Simulation summary

Calculations on monoclinic BaSrTeBr2 [P2/m, no. 10] with HSE06+D3(BJ) yield an average volume per atom of 37 Å³/atom.
Calculations on rhombohedral Zr3VTe8 [R-3m, no. 166] with rVV10 yield an average volume per atom of 31 Å³/atom.
With r2SCAN, we obtain for tetragonal BaAc2PtO5 [P4/mbm, no. 127] an average volume per atom of 17 Å³/atom.
With r2SCAN, we obtain for orthorhombic SrCaSiO4 (calcium strontium orthosilicate) [Pnma, no. 62] an average volume per atom of 15 Å³/atom. Experimentally, SrCaSiO4 (Pna21) has a volume of 13.21 Å³/atom (diffraction).
Calculations on MgIn2Se4 [P-1] with r2SCAN+rVV10 yield an average volume per atom of 27 Å³/atom.
With HSE06, we obtain for LuZrGe4 [Pm] an average volume per atom of 19 Å³/atom.
With r2SCAN, we obtain for rhombohedral RuSiP3O11 [R-3c, no. 167] an average volume per atom of 12 Å³/atom.
Calculations on hexagonal Hf2CuSi3 [P6_3/mmc, no. 194] with r2SCAN yield an average volume per atom of 15 Å³/atom.
With PBEsol, we obtain for Fe2PtCo4Ni2 [C2/m] an average volume per atom of 11 Å³/atom.
Calculations on rhombohedral SmBr2F [R3m, no. 160] with r2SCAN+rVV10 yield an average volume per atom of 25 Å³/atom.
Calculations on beta-lithium nitridoborate with r2SCAN yield an average volume per atom of 9 Å³/atom. In the lab, Li3BN2 (P42/mnm) shows a volume of 9.45 Å³/atom (diffraction).
With SevenNet-l3i5+D3(BJ) (machine-learned potential), we obtain for rhombohedral CeOI2 [R3m, no. 160] an average volume per atom of 27 Å³/atom.
Calculations on Zr5H8 [I4/m] with r2SCAN yield an average volume per atom of 10 Å³/atom.
With vdW-DF3-opt2, we obtain for monoclinic K3Ta2AsSe11 [Cc, no. 9] an average volume per atom of 27 Å³/atom. In experiments on it, the volume is 27.78 Å³/atom (diffraction).
With r2SCAN, we obtain for V2Ru [P-3m1] an average volume per atom of 13 Å³/atom.
With r2SCAN+rVV10, we obtain for ScZrRuCo [F-43m] (remark: doubtful: a missing or small moment may come from starting with too little spin, or none) an average volume per atom of 16 Å³/atom.
Calculations on tetragonal La2RuRhGe2 [P-4m2, no. 115] with PBEsol yield an average volume per atom of 21 Å³/atom.
Calculations on monoclinic Ta2W4Ga5B3 [C2, no. 5] with PBEsol yield an average volume per atom of 14 Å³/atom.
With r2SCAN, we obtain for trigonal Sr3Ir2H12 [P-3m1, no. 164] an average volume per atom of 12 Å³/atom.
Calculations on tetragonal Mg2Pd4Cu2B [I4/mmm, no. 139] with r2SCAN yield an average volume per atom of 14 Å³/atom.
With HSE06, we obtain for cubic Tl3VS4 (thallium vanadium sulfide) [I-43m, no. 217] an average volume per atom of 28 Å³/atom. When Tl3VS4 (I-43m) is measured, the volume is 26.41 Å³/atom (diffraction).
With rev-vdW-DF2, we obtain for orthorhombic CaS2 (calcium disulfide) [Pna2_1, no. 33] an average volume per atom of 22 Å³/atom.
Calculations on tetragonal HfTiZn4Al6 [I-42m, no. 121] with r2SCAN yield an average volume per atom of 17 Å³/atom.
With r2SCAN, we obtain for monoclinic Ca3Y2Sb4 [P2_1/c, no. 14] an average volume per atom of 30 Å³/atom.